LaInCdTeSe2 in Pm by r2SCAN+rVV10 => mean electron effective mass 0.31 electron masses
BaMg(CO$_{3}$)$_{2}$ in R-3c, No. 167, electron carriers by HSE06 + spin-orbit coupling => highest power factor over relaxation time (with a coefficient of at least 100 microvolt per K, 300 K) 6.2 ×10¹⁰ W/(m K² s)
B$_{4}$BiAsSb$_{2}$ in Amm2, No. 38 by vdW-DF2 (remark: doubtful: the gap is so narrow that the bands may be inverted) => hole mass (harmonic mean over directions) 0.163 m_e
ordered CdTe$_{0.75}$Se$_{0.25}$ in P-43m, No. 215, vanadium atom occupying a Cd lattice site by r2SCAN+rVV10 with HSE06 band edges => transition level above valence band (+1/0) 0.80 eV, transition level below conduction band (+1/0) 0.64 eV
CaCuNiO$_{4}$ (101) in Pnma, No. 62 by r²SCAN => surface energy 1.17 J/m²
CaMoO$_{4}$(001) (I4$_{1}$/a)/PbTe(100) (Fm-3m) interface by r2SCAN+rVV10 => work of separation 0.300 J/m², shortest distance across 2.94 Å, interface dipole -0.107 eV
MnSc$_{3}$AlHf$_{2}$Nb$_{5}$O$_{24}$ in P-1, No. 2 by HSE06 => calculated band gap 3.37 eV
ZrCuSi (100) in Pnma, No. 62, terminated by a half-occupied layer of Zr over a half-occupied layer of Zr and Cu by r²SCAN => work function 3.79 eV
BaMgPdZn in R3m, Cd substituting for Mg, 1 in 8 by r²SCAN => density of states within about 0.4 eV of the Fermi level 0.527 states/eV per atom
ordered MoSe$_{1.5}$S$_{0.5}$ in P-6m2, No. 187 by r2SCAN+rVV10 => formation energy -0.81 eV per atom
InAsS$_{4}$ in I-4, No. 82 by TM (remark: doubtful) => hole mass (harmonic mean over directions) 0.905 m_e
La$_{2}$Co$_{2}$Ga in Immm, No. 71 by r²SCAN => electrons per atom (filled shells, Ga 4s) 1.2, band centre from the Fermi level (filled shells, Ga 4s) -6.86 eV, electrons per atom (filled shells, Ga 4p) 2.3, band centre from the Fermi level (filled shells, Ga 4p) -2.45 eV
InAl3Sb4 in P-43m, Sb on In's site, in the growth that favours it most by r2SCAN+rVV10 with HSE06 band edges (remark: further charges may be stable) => formation energy with Fermi level at valence band top (charge +2) 0.25 eV, formation energy with Fermi level at valence band top (charge +1) 0.72 eV, formation energy with Fermi level at valence band top (charge 0) 1.58 eV
SrCu$_{5}$ in F-43m, No. 216 by HSE06 => volume 16.1 Å³ per atom [observed: SrCu5 (P6/mmm): volume 16.21 Å³/atom (diffraction)]
Sc$_{2}$VTe$_{4}$ in Cm, No. 8, at 300 K by r2SCAN+rVV10 => frequency below which heat is carried in 100 nm grains (50%) 53 cm-1, frequency below which heat is carried in 100 nm grains (90%) 95 cm-1
CaIn2Sb2 in P63/mmc by r2SCAN+rVV10 (remark: only rough, in a semimetal) => ratio of the second-greatest to the greatest of the three principal plasma energies 0.64
Ag$_{4}$(SO$_{4}$)Te in P2$_{1}$3, No. 198 by r2SCAN+rVV10 => net magnetic moment 0.00 μB per atom
CuMnTeS in R3m by r²SCAN => states at Fermi level with spin-orbit coupling 0.48 per eV per atom
Hf$_{4}$InC$_{2}$S in P-6m2, No. 187 by r²SCAN => field gradient Vzz (In) -25.8 ×10²¹ V/m², field gradient's asymmetry (In) 0.00, quadrupole coupling size (In) 482 MHz, highest NQR line (In) 80.3 MHz, field gradient Vzz (C) 0.29 ×10²¹ V/m², field gradient's asymmetry (C) 0.00
BaCa$_{2}$Ti$_{2}$O$_{7}$ in I4/mmm, No. 139 by r²SCAN => elastic constant (C11) 289 GPa, elastic constant (C12) 88.0 GPa, elastic constant (C13) 102 GPa, elastic constant (C33) 281 GPa, elastic constant (C44) 93.4 GPa, elastic constant (C66) 103 GPa
NdSb(100) (Fm-3m)/CdO(100) (Fm-3m) interface by r2SCAN+rVV10 => shortest distance across 2.35 Å, interface dipole 0.102 eV
Zn$_{2}$Sn$_{3}$O$_{8}$ in P6$_{3}$mc, No. 186, at 300 K by r²SCAN => median free path (heat carriers) 80 nm, median speed (heat carriers) 3.0 km/s, median lifetime (heat carriers) 18 ps
NaBaAgSnSe4 in I-4 by r2SCAN+rVV10 => energy above hull 8 meV/atom, cohesive energy 3.69 eV/atom, density 5.11 g/cm³, formation energy with spin-orbit coupling -1.089 eV/atom
HfMnRh$_{6}$ in P4/mmm, No. 123 by r²SCAN => volume 14.4 Å³ per atom
CrGeON in Pmc2$_{1}$, No. 26 by r²SCAN => electron density of states mass 3.1 m_e, effective density of conduction states at 300 K 1.4e+20 per cm³, distance to the next conduction band of its spin 0.00 eV, hole mass 2.4 m_e, hole density of states mass 9.3 m_e, effective density of valence states at 300 K 7.1e+20 per cm³
Cr11Si5 in Pm-3m by r²SCAN (remark: doubtful) => density 6.187 g/cm³, mean distance to the nearest neighbour 2.485 Å, lattice constant a 5.761 Å, mean distance from the Cr site to its 8 nearest neighbours 2.496 Å
PdSeO4 in C2/c by r²SCAN => electron mass (at 16° from c) 2.8 m_e, electron mass (at 16° from the normal to the bc plane) 5.2 m_e, electron mass (along b) 6.0 m_e
Zr$_{6}$ZnSn$_{2}$ in P-62m, No. 189 by r²SCAN => mean Bader basin volume (Zr) 19.0 Å³, mean Bader basin volume (Zn) 23.2 Å³, mean Bader basin volume (Sn) 31.2 Å³
YPd$_{2}$B$_{2}$C in I4/mmm, No. 139 by r²SCAN => states at the Fermi level per eV per atom of its element (Y 4d) 0.77, states at the Fermi level per eV per atom of its element (Pd 4d) 0.39, states at the Fermi level per eV per atom of its element (B 2p) 0.31, states at the Fermi level per eV per atom of its element (C 2p) 0.13
NiSbSe$_{4}$ in P2/m, No. 10 by r2SCAN+rVV10 => elastic constant (C44) 12.2 GPa, elastic constant (C55) 10.6 GPa, elastic constant (C66) 37.5 GPa, elastic constant (C15) 2.6 GPa, elastic constant (C25) -3.3 GPa, elastic constant (C35) -0.3 GPa
BaHo$_{2}$PdO$_{5}$ in Pnma, No. 62 by r²SCAN => density 8.53 g/cm³
CdSnAs$_{2}$(100) (I-42d) on a CuAlTe$_{2}$(001) (I-42d) substrate, coincidence cell 2 by r2SCAN+rVV10 with dielectric-dependent hybrid r2SCAN band edges (remark: not checked against measurements) => valence offset (film less substrate) -0.18 eV, conduction offset (film less substrate) -2.23 eV